Computed values

anatase HfO2 (I41/amd) was studied in HSE06@PBE, where its calculated E_g^dir equals 6.559 eV. When HfO2 (monoclinic, P21/c) is measured, the smallest direct gap is 5.61 eV (powder, 300 K, diffuse reflectance).